Computed values

With r2SCAN+rVV10, we obtain for a film of VNi₃(001) on RuSi(100) a minimum distance across the interface d_min of 2.30 angstrom and an interface dipole barrier of 0.117 eV.
With r2SCAN+rVV10, we obtain for Ag5Te6 in C2/m an average Ag Bader charge of 0.15 e and an average Te Bader charge of -0.13 e.
Calculations on holes in Sr2AgBi in Fm-3m with HSE06+SOC yield an absolute Seebeck coefficient S(T = 900 K) at doping level N = 1e+18 cm⁻³ of -37 μV K⁻¹, an absolute Seebeck coefficient S(T = 900 K) at doping level N = 1e+19 cm⁻³ of -24 μV K⁻¹, an absolute Seebeck coefficient S(T = 900 K) at doping level N = 1e+20 cm⁻³ of 81 μV K⁻¹ and an absolute Seebeck coefficient S(T = 900 K) at doping level N = 1e+21 cm⁻³ of 86 μV K⁻¹.
With DFT-r2SCAN, we obtain for Al₂SiSe in I-42d a Pugh's ductility index (B/G) of 1.82, a speed of longitudinal sound waves of 6.30 km/s, a speed of sound (transverse waves) of 3.55 km/s, an average elastic wave velocity v_m of 3.95 km/s, a Debye temperature θ_D of 411 K and an amorphous limit of the lattice thermal conductivity of 0.91 W/(m K).
Calculations on Mn₂CrGeS₆ in R3 with DFT-r2SCAN yield a magnetic moment per atom of 1.00 μB/atom.
Calculations on a V(Te)⁰ center in Li₄Mg₂SiTe₂ in P-3m1 (in the tellurium-rich limit) with DFT-r2SCAN yield an energy of formation of 4.17 eV.
With r2SCAN with HSE06 band edges, we obtain for a K(Ba) center in BaTi₅O₁₁ in P2₁/c a N_unpaired (q = +3) of 0.00, a N_unpaired (q = +2) of 1, a N_unpaired (q = +1) of 0.00 and a N_unpaired (q = -1) of 0.00.
Calculations on Sc₅CoIn₄ in P4/mmm with DFT-r2SCAN yield an average Sc Bader charge of 1.32 e, an average Co Bader charge of -1.65 e and an average In Bader charge of -1.24 e.
Calculations on I-42d MgSiAs2(001) on I-42d MgGeAs2(001), fit 2 with r2SCAN+rVV10 with dielectric-dependent hybrid r2SCAN band edges (remark: not checked against measurements) yield a barrier height for holes going from MgSiAs₂ to MgGeAs₂ of -0.22 eV and a barrier height for electrons going from MgGeAs₂ to MgSiAs₂ of 0.07 eV.
With r2SCAN+U+rVV10, we obtain for RbCoMnCl₆ in P1 an effective mass of electrons in the [110] direction of 4.5 m_e and an effective mass m_n* for electrons 10° away from [1−1−1] of 17 m_e.
With DFT-r2SCAN, we obtain for LiUO₂(PO₄) in P-1 a convex hull distance ΔE_hull of 0.0 meV/atom, an E_coh of 5.91 eV atom⁻¹, a theoretical density of 4.66 g/cm3 and a heat of formation with spin-orbit effects included of -2.874 eV atom⁻¹.
Calculations on B2 RuAl with rVV10 yield a lattice parameter a of 3.021 angstrom. When it is measured, a = 2.992 Å (quoted from Fleischer et al.).
With DFT-r2SCAN, we obtain for Mn₄SnS₈ in R-3m a stiffness matrix element C11 of 105 GPa, a stiffness matrix element C12 of 28.5 GPa, a stiffness matrix element C13 of 20.9 GPa, a stiffness matrix element C33 of 49.9 GPa, a stiffness matrix element C44 of 24.8 GPa and a stiffness matrix element C14 of -2.7 GPa.
With vdW-DF-cx, we obtain for Ca₂NH in P-3m1 a mean atomic volume of 16.0 Å³/atom. When Ca2NH (Fd-3m) is measured, the volume is 16.28 Å³/atom (293 K, diffraction).
With r2SCAN+U+rVV10, we obtain for TlSnVI₆ in P312 an electron occupation of the 3d subshell per vanadium atom of 3.7, a barycentre of the filled part of the V 3d band referenced to the valence band edge E_v of -1.18 eV, an electron occupation of the 5p subshell per iodine atom of 5.3 and a barycentre of the filled part of the I 5p band referenced to the valence band edge E_v of -2.22 eV.
Calculations on Cd2AsI in Pmn21 with r2SCAN+rVV10 yield a theoretical density of 5.36 g/cm3, a formation energy ΔE_cp relative to the most competing phases of 78 meV/atom and an E_coh of 2.08 eV atom⁻¹.
Calculations on Cd substituting for Mg in Mg3Pd2Ag3 in P-62m (1 in 9) with r2SCAN+rVV10 yield a density of electronic states g(E) within roughly 0.4 eV on either side of the Fermi level of 0.311 states/eV per atom.
With DFT-r2SCAN, we obtain for NiSi₃P₂ in P1 a D(E_F) of 0.033 per eV per atom.
Calculations on K₅CrCl₈ in Cmmm with r2SCAN+U+rVV10 yield a nearest-neighbour bond length d(Cr–Cl) of 2.37 angstrom and a nearest-neighbour bond length d(K–Cl) of 3.04 angstrom.
Calculations on NaLiMgSn in F-43m with DFT-r2SCAN yield a N(E_F) including spin-orbit coupling of 0.008 per eV per atom.
With DFT-r2SCAN, we obtain for Sc₂PtZn₃ in Fmmm an electron occupation of the 3d subshell per scandium atom of 2.1, an occupied Sc 3d band center relative to the Fermi level of -1.97 eV, an electron occupation of the 5d subshell per platinum atom of 9.1, an occupied Pt 5d band center relative to the Fermi level of -3.38 eV, an electron occupation of the 3d subshell per zinc atom of 9.9 and an occupied Zn 3d band center relative to the Fermi level of -7.33 eV.
Calculations on Rb₂PtCl₂F₄ in I4/mmm with r2SCAN shifted to the HSE06 gap yield an ordinary index n_o at 589 nm (E ⊥ c) of 1.66 and a refractive index n in the crystallographic c direction at λ = 589 nm of 1.91.
With DFT-r2SCAN, we obtain for Y₉InSi₃S₂₁ in R3 an average Y Bader charge of 2.06 e, an average In Bader charge of 1.38 e, an average Si Bader charge of 2.71 e and an average S Bader charge of -1.34 e.
Calculations on Mn₃O₅F in P-1 with r2SCAN+U yield a stiffness matrix element C11 of 313 GPa, a stiffness matrix element C12 of 155 GPa, a stiffness matrix element C13 of 146 GPa, a stiffness matrix element C22 of 294 GPa, a stiffness matrix element C23 of 134 GPa and a stiffness matrix element C33 of 388 GPa.
With PET-MAD-S 1.6 (machine-learned potential), we obtain for YAu₂Si₂ in I4/mmm a lowest zone-center optical phonon frequency (negative if imaginary) of 36.86 cm⁻¹.
With DFT-r2SCAN, we obtain for HfCu₂P₂ in P-3m1 an energy released in the reaction with solid sulfur of 1.22 eV per S atom and a weight gain in the first step of sulfur uptake of 17.4 %.
Calculations on free holes in ordered Bi₂Te₂.₅Se₀.₅ in C2/m with HSE06+SOC yield an absolute Seebeck coefficient S(T = 900 K) at doping level N = 1e+18 cm⁻³ of -44 μV K⁻¹, an absolute Seebeck coefficient S(T = 900 K) at doping level N = 1e+19 cm⁻³ of -43 μV K⁻¹, an absolute Seebeck coefficient S(T = 900 K) at doping level N = 1e+20 cm⁻³ of -37 μV K⁻¹ and an absolute Seebeck coefficient S(T = 900 K) at doping level N = 1e+21 cm⁻³ of 24 μV K⁻¹.
Calculations on Pd₁₂Cu₃Au in P4/mmm with DFT-r2SCAN yield a calculated energy gap including spin-orbit interaction of 0.00 eV.
With r2SCAN+rVV10, we obtain for CuTaS₃ in P2₁/m an in-plane electron mass of 0.37 m_e, an electron effective mass for density of states calculations of 1.3 m_e, an effective density of states in the conduction band at room temperature of 3.7e+19 cm^-3, an energy separation to the next conduction band of 0.20 eV, an effective mass of holes of 1.1 m_e and an intralayer hole effective mass of 0.86 m_e.
Calculations on C₃H₆NNaO₄ in P2₁/c with r2SCAN+SOC yield a spin splitting ΔE_VB of 0.00 meV, a linear-in-k valence-band spin-splitting parameter of 0.00 eV Å, a conduction-band spin splitting Δ_c of 0.00 meV and a spin-splitting strength α in the conduction band of 0.00 eV Å.
Calculations on NaCdAs in Pnma with DFT-HSE06 yield a calculated minimum vertical band gap of 0.262 eV.
Calculations on Sr vacancy in SrLaGaO4 in I4mm (in the growth that favours it most) with r2SCAN with HSE06 band edges (remark: further charges may be stable) yield an E_form (E_F at midgap) of 1.42 eV.